Calculated properties

According to BEEF-vdW, ThCr2Si2-type Co<sub>2</sub>P<sub>2</sub>Sm ([001] axis strained by +1.6%, remaining dimensions unchanged) has a mean density of states in a window of roughly ±0.2 eV centred on E<sub>F</sub> of 1.698 states/eV per atom, a spin polarization near the Fermi level of 71.26 %, a largest single-site spin moment (m<sub>max</sub>) of 5.428 Bohr magnetons, a total energy per atom referenced to zero strain of 0.643 meV atom⁻¹ and a σ (uniaxial, tension positive) of 0.892 GPa.
When NaNiO2 (monoclinic Jahn-Teller distorted layered structure, C2/m) is measured, the ordered moment is 1 μB (powder, for Ni, neutron diffraction). According to PBEsol, O3-NaNiO<sub>2</sub> (space group R-3m, No. 166) has a mean density of states in a window of roughly ±0.2 eV centred on E<sub>F</sub> of 0.573 states/eV per atom, an average band velocity magnitude at E<sub>F</sub> of 1.303 10⁵ m/s, a spin polarization near the Fermi level of 99.75 % and a largest single-site spin moment (m<sub>max</sub>) of 0.725 Bohr magnetons.
At the PBEsol level, Au<sub>8</sub>Ni (space group I4/mmm, No. 139) shows a mean density of states in a window of roughly ±0.2 eV centred on E<sub>F</sub> of 0.397 states/eV per atom.
According to PBEsol, Cd<sub>3</sub>Cu<sub>2</sub>O<sub>5</sub> (space group Immm, No. 71) has a mean density of states in a window of roughly ±0.2 eV centred on E<sub>F</sub> of 0.256 states/eV per atom.
At the r²SCAN level, Mo2IrNi (space group Pmmm) shows a mean density of states in a window of roughly ±0.2 eV centred on E<sub>F</sub> of 0.700 states/eV per atom, an average band velocity magnitude at E<sub>F</sub> of 3.936 10⁵ m/s, a direction-averaged ω<sub>p</sub> of 5.509 eV and a direction-averaged ρλ of 9.179 10⁻¹⁶ Ω m².
At the r²SCAN level, IrRuZnGa (space group F-43m) (-1% biaxial strain in the (110) plane) shows a mean density of states in a window of roughly ±0.2 eV centred on E<sub>F</sub> of 0.869 states/eV per atom, an average band velocity magnitude at E<sub>F</sub> of 4.631 10⁵ m/s, a total energy per atom referenced to zero strain of 3.651 meV atom⁻¹ and an average in-plane stress (σ<sub>xx</sub> + σ<sub>yy</sub>)/2 (tensile > 0) of -4.272 GPa.
According to HSE06, the (0001) surface plane of Ge<sub>2</sub>Nb (space group P6<sub>4</sub>22, No. 181) (9.0 Å thick film) has a mean density of states in a window of roughly ±0.2 eV centred on E<sub>F</sub> of 0.636 states/eV per atom.
At the SG4 level, Al<sub>2</sub>GeLa<sub>2</sub>Pb<sub>3</sub> (space group P3m1, No. 156) ([11-20] axis strained by +1.6%, remaining dimensions unchanged) shows a mean density of states in a window of roughly ±0.2 eV centred on E<sub>F</sub> of 0.548 states/eV per atom.